Q: What unit cell volume has been measured for Cu2MnSnS4 (I-42m, Z = 2, polycrystal)?
A: 329.1 Å³.

Q: What unit cell volume has been measured for B2W (P6/mmm, 3 atoms per cell, diffraction)?
A: 24.09 Å³.